Calculated properties

Rh2AlSi2 [P-3m1] | DFT (r2SCAN) (remark: without LO-TO splitting) | ω_max(Γ) 380 cm^-1
BaIn5 [P6/mmm] | hybrid DFT (HSE06) (remark: without LO-TO splitting) | ω_max(Γ) 126 cm^-1
LiNbCu4 [F-43m] | DFT (r2SCAN) (remark: without LO-TO splitting) | ω_max(Γ) 366 cm^-1
GePTe3 [R-3], -1.5% biaxial strain in the (0001) plane | r2SCAN+D3(BJ) (remark: doubtful: it relaxed to a cell whose proportions differ from the given one's by over 8%; without LO-TO splitting) | ω_max(Γ) 305 cm^-1
Ti3VC2N2 [No. 65] | GFN1-xTB (tight binding) (remark: without LO-TO splitting) | ω_max(Γ) 590 cm^-1
AlSiS [R-3m] | rev-vdW-DF2 (remark: without LO-TO splitting) | ω_max(Γ) 512 cm^-1
Ba3(CO3)Cl4 [No. 62] | DFT (r2SCAN) (remark: without LO-TO splitting) | ω_max(Γ) 1487 cm^-1
CsCl-type iron monosilicide, +1% equibiaxial strain in (001) | DFT-LDA (remark: without LO-TO splitting) | ω_max(Γ) 321 cm^-1 [experimental value: unstrained FeSi (cubic B20, P213): highest zone-centre phonon 454 cm⁻¹ (single crystal, 4 K, far-infrared reflectivity)]
MgYRh2Sn2 [P-3m1] | DFT (PBEsol) (remark: without LO-TO splitting) | ω_max(Γ) 284 cm^-1
Ba2SrMoO6 [C2/m] | DFT (r2SCAN) (remark: without LO-TO splitting) | ω_max(Γ) 782 cm^-1
HfSnSe2Te2 [No. 12], -1% equibiaxial strain in (100) | r2SCAN+D3(BJ) (remark: doubtful: it relaxed to a cell whose proportions differ from the given one's by over 8%; without LO-TO splitting) | ω_max(Γ) 208 cm^-1
CdSc3Ag2 [No. 123] | DFT (r2SCAN) (remark: without LO-TO splitting) | ω_max(Γ) 215 cm^-1
VPd2Pt [No. 123], -0.8% equibiaxial strain in (100) | DFT (PBEsol) (remark: without LO-TO splitting) | ω_max(Γ) 226 cm^-1
InIrO4 [No. 14] | DFT (r2SCAN) (remark: without LO-TO splitting) | ω_max(Γ) 715 cm^-1
SrP2O6 [C2/m] | PET-MAD-S 1.6 (machine-learned potential) (remark: without LO-TO splitting) | ω_max(Γ) 1025 cm^-1
Cd6S2Se3Te [No. 8] | MACE-MPA-0 (machine-learned potential) (remark: without LO-TO splitting) | ω_max(Γ) 238 cm^-1
Bi2FeO(SeO3)2Cl3 [No. 11] | r2SCAN+U+rVV10 (remark: without LO-TO splitting) | ω_max(Γ) 817 cm^-1
SnF4 [C2/c], at 3 GPa | HSE06+D3 (remark: without LO-TO splitting) | ω_max(Γ) 565 cm^-1
SrSnO3 (strontium tin oxide) [No. 221], at 10 GPa | DFT (r2SCAN) (remark: without LO-TO splitting) | ω_max(Γ) 785 cm^-1
ScAlN2 [No. 129] | DFT (r2SCAN) (remark: without LO-TO splitting) | ω_max(Γ) 805 cm^-1
Al2TeS2 [I41md] | r2SCAN+rVV10 (remark: without LO-TO splitting) | ω_max(Γ) 483 cm^-1
InGa2AsSb2 [No. 156] | MACE-MPA-0 (machine-learned potential) (remark: without LO-TO splitting) | ω_max(Γ) 208 cm^-1
Ti5Mo [P-1] | DFT (PBEsol) (remark: without LO-TO splitting) | ω_max(Γ) 249 cm^-1
SnGe4Si [No. 44], at 1.5 GPa | hybrid DFT (HSE06) (remark: without LO-TO splitting) | ω_max(Γ) 390 cm^-1
LaCoIr [Imma] | DFT (PBEsol) (remark: without LO-TO splitting) | ω_max(Γ) 217 cm^-1
SrPdSb3 [I4mm] | DFT (PBEsol) (remark: without LO-TO splitting) | ω_max(Γ) 161 cm^-1
NaPrO2 [No. 141] | DFT (r2SCAN) (remark: without LO-TO splitting) | ω_max(Γ) 386 cm^-1
La2AuCu [No. 225] | DFT (PBEsol) (remark: without LO-TO splitting) | ω_max(Γ) 99 cm^-1
V2BC [No. 38], fixed Ti2BC cell | PET-MAD-S 1.6 (machine-learned potential) (remark: without LO-TO splitting) | ω_max(Γ) 634 cm^-1
Sr3TiSiO7 [No. 107] | MACE-MPA-0+D3(BJ) (machine-learned potential) (remark: without LO-TO splitting) | ω_max(Γ) 744 cm^-1
Zr2VGe6 [No. 21] | PET-OMat-S (machine-learned potential) (remark: without LO-TO splitting) | ω_max(Γ) 253 cm^-1
MgGeO3 [C2/m] | DFT (PBEsol) (remark: without LO-TO splitting) | ω_max(Γ) 829 cm^-1 [experimental value: MgGeO3 (R-3): highest zone-centre phonon 722 cm⁻¹ (powder, Raman and infrared spectroscopy)]